Computed values

Compound  Space group  System  Functional  Volume per atom [Å³/atom]  measured
Co3NiIn2  Amm2  -  DFT-PBEsol  13.4  -
Li3Zn2SbO6  C2/m  -  DFT-r2SCAN  9.6  -
copper  -  -0.8% equibiaxial strain in (001)  DFT-PBE  11.9  unstrained Cu (Fm-3m): volume 11.81 Å³/atom (diffraction)
tetragonal silver monoiodide  P4/nmm  -  r²SCAN+rVV10  31.1  AgI (P6mm): volume 34.45 Å³/atom (diffraction)
CuGeI3  P6322  -  r²SCAN+rVV10  30.5  -
ClF  P1  no spin  r²SCAN+rVV10  22.4  -
Na3Co4Ge4  I-43m  -  DFT-PBEsol  16.4  -
CsCl-type argentous fluoride  -  -  DFT-r2SCAN  13.2  AgF (Fm-3m): volume 14.89 Å³/atom (diffraction)
hexagonal BaVSe3  P63/mmc  -1% equibiaxial strain in (0001)  DFT-PBE  25.1  unstrained BaVSe3 (P63/mmc): volume 24.87 Å³/atom (diffraction)
B20 RhSn  -  -  DFT-PBE  17.6  volume 16.92 Å³/atom (diffraction)
KAgCrO4  P-3m1  -  r²SCAN+U  14.8  -
Gd3Ru  Pnma  -  DFT-r2SCAN  27.4  -
yttrium disilicide  R-3m  -  DFT-PBE  21.0  YSi2 (P6/mmm): volume 17.71 Å³/atom (diffraction)
1T-LiTiSe2  -  -  r²SCAN+rVV10  18.5  -
NaMo2Te4F  P63/mmc  -  r²SCAN+rVV10  24.1  -
GaB2N2P  P3m1  -  DFT-PBEsol  9.7  -